DFT results

We ran HSE06, Reuss's bound, as under hydrostatic pressure on tetragonal CsPb2Br5 (I4/mcm) and found that its bulk modulus B_0 is 10 GPa. Experimentally, it has a bulk modulus of 11.5 GPa (tetragonal layered, high-pressure diffraction).

When Zr₃Nb₂Sn₂As (I4/m) is calculated with r2SCAN, the bulk modulus B_0 is 134 GPa.

When Ca₄Au₃Sb (I4/mmm) is calculated with r2SCAN+rVV10, the bulk modulus B_0 is 55 GPa.

When Ag₅Cu (Pmmm) is calculated with EAM (force field), the bulk modulus B_0 is 112 GPa.

When Mg₂RuH₄ (Cmcm) is calculated with r2SCAN, the bulk modulus B_0 is 71 GPa.

When Ba₂IrO₅ (Pnma) is calculated with r2SCAN, the bulk modulus B_0 is 90 GPa.

We ran r2SCAN on YBiMg₂O₆ (R3) and found that its bulk modulus B_0 is 132 GPa.

We ran r2SCAN+rVV10 on PdSnSe₄ (P2₁/c) and found that its bulk modulus B_0 is 58 GPa.

When Hf5ZrC4N2 (C2/m) is calculated with SevenNet-l3i5 (machine-learned potential), the bulk modulus B_0 is 237 GPa.

When Lu₄Se₅S (Pm) is calculated with PBEsol, the bulk modulus B_0 is 40 GPa.

When Ba₅(BO₃)₃F (Pnma) is calculated with r2SCAN, the bulk modulus B_0 is 57 GPa.

When RbSc₅Te₈ (C2/m) is calculated with r2SCAN+rVV10, the bulk modulus B_0 is 35 GPa.

When EuSnP (P4/nmm) is calculated with r2SCAN+rVV10, the bulk modulus B_0 is 54 GPa.

We ran r2SCAN+U on RbFeCl₃ (C2/c) and found that its bulk modulus B_0 is 18 GPa.

We ran r2SCAN on Y₁₂Ni₅Sn (Immm) and found that its bulk modulus B_0 is 59 GPa.

We ran PET-OMat-S (machine-learned potential) on Fe₅Co₆Ge (Immm) and found that its bulk modulus B_0 is 172 GPa.

When Mn₅Au (Cmmm) is calculated with r2SCAN, the bulk modulus B_0 is 88 GPa.

When Hg₂In₃₀O₄₆(O₂) (P1) is calculated with r2SCAN, the bulk modulus B_0 is 158 GPa.

We ran HSE06 on CaTi2O4-type magnesium chromite and found that its bulk modulus B_0 is 205 GPa. As measured, MgCr2O4 (Cmcm) has a bulk modulus of 185.4 GPa (with its pressure derivative fixed at 4, by x-ray diffraction under pressure).

When ScGe3 (Cmcm) is calculated with PBEsol, the bulk modulus B_0 is 89 GPa.

When Al₆P₄SbAs (C222) is calculated with r2SCAN, the bulk modulus B_0 is 81 GPa.

We ran r2SCAN on bismuth indate (Pnma) and found that its bulk modulus B_0 is 87 GPa.

When EuMgAl3 (I-4m2) is calculated with HSE06, the bulk modulus B_0 is 51 GPa.

When LaMo₂B₆ (Immm) is calculated with r2SCAN, the bulk modulus B_0 is 236 GPa.